DFT results

Crystal, Symmetry, System, Theory, Remark, Result, lab value
Au1 Ba1 Pd1 Zn1, "R3m, rhombohedral", -, r2SCAN meta-GGA, -, interband contribution to ε2 at 0.5 eV 55; interband contribution to ε2 at 0.75 eV 59; interband contribution to ε2 at 1 eV 34; interband contribution to ε2 at 1.25 eV 21; interband contribution to ε2 at 1.5 eV 15; interband contribution to ε2 at 2 eV 8.3, -
Cl6 K1 Ta1 Tl1, "P-31c, trigonal", -, r²SCAN+rVV10, -, energy above the convex hull 73 meV/atom; cohesive energy of the solid 3.81 eV per atom; calculated density 3.89 g/cm3; heat of formation with spin-orbit effects included -1.627 eV per atom, -
Ag1 Cu2 I4, "P-42m, tetragonal", -, r2SCAN meta-GGA, -, wavenumber of the lowest-lying optical phonon at the Brillouin zone centre (negative if imaginary) 42.17 cm⁻¹, -
C2 Ta1 Zr1, "R-3m, rhombohedral", -, DFT (PBEsol), -, calculated density 10.47 g/cm3; energy relative to the most stable decomposition products -18 meV/atom; D(EF) 0.28 per eV per atom, -
FeVO4·H2O, "P-1, triclinic", -, r²SCAN+U, -, average volume per atom 11 Å3/atom, volume 10.54 Å³/atom (diffraction)
Mg1 Mn1 Sn1, "Pnma, orthorhombic", -, r2SCAN meta-GGA, -, Mg-site Vzz -0.49 ×10²¹ V/m²; EFG asymmetry parameter η at the Mg site 0.64; Mg quadrupolar coupling magnitude 2.37 MHz; highest ν_NQR(Mg) 0.664 MHz; Mn-site Vzz -1.19 ×10²¹ V/m²; EFG asymmetry parameter η at the Mn site 0.84, -
Gd1 O6 Sr2 Ta1, "C2/m, monoclinic", -, r2SCAN meta-GGA, -, magnitude of the Gd spin magnetic moment with spin-orbit coupling 6.81 Bohr magnetons; total spin magnetic moment with spin-orbit coupling 6.97 μB per formula unit, -
Ba2Cu2AlF12, P-1, -, r2SCAN meta-GGA, -, dν/dP of the highest-wavenumber mode 5.1 cm-1/GPa; mode gamma of the highest-energy phonon 0.51; min. Grüneisen γ (modes ≥ 50 cm-1) 0.36; volumetric elastic modulus 64 GPa, -
Al3CrS6, R3, -, r2SCAN meta-GGA, -, first-neighbor distance r(Al–S) 2.38 angstrom; first-neighbor distance r(Cr–S) 2.39 angstrom, -
Cd3Zn2Se4Te, Imm2, -, PBE0-1/3, -, calculated lowest direct band-gap energy E_dir 2.439 eV, -
Ge1 S2 Sr1, "Pm, monoclinic", -, r²SCAN shifted to the HSE06 gap, -, calculated onset energy in excess of the band gap Eg 0.01 eV; optical absorption edge at 10 μm⁻¹ (direct transitions only) 2.17 eV; direct optical absorption coefficient α at λ = 589 nm 9.2 per μm; limiting efficiency of a 0.5-micrometre-thick solar cell based on the direct absorption spectrum 32.3 %, -
Ba2CaOs3O12, C2, -, r2SCAN meta-GGA, -, magnetic moment 0.0 μ_B/atom, -
Mn1 Pt9 Y2, "P4/mmm, tetragonal", -, r2SCAN meta-GGA, -, first-neighbor distance r(Mn–Pt) 2.76 angstrom; nearest-neighbour spacing d(Pt–Pt) 2.76 angstrom; first-neighbor distance r(Y–Pt) 2.86 angstrom, -
Ba1 Lu2 Te4, "Pnma, orthorhombic", -, r2SCAN meta-GGA, -, ε(0) 15, -
Ca5Si2O8(CO3), P21/c, interstitial Ca, r²SCAN with HSE06 band edges, further charges may be stable, (+2/+1) level relative to the valence band maximum 3.96 eV; (+2/+1) level's depth below the conduction band minimum 2.43 eV; (+1/0) level relative to the valence band maximum 4.09 eV; (+1/0) level's depth below the conduction band minimum 2.30 eV, -
Li2Mn3F8, P-1, -, r²SCAN+U, -, hole effective density of states (Nv) at 300 K 6.6e+20 cm^-3; valence-band separation Ev1 − Ev2 within the VBM spin channel 0.16 eV; energy separation between the spin-up and spin-down valence-band maxima 0.24 eV, -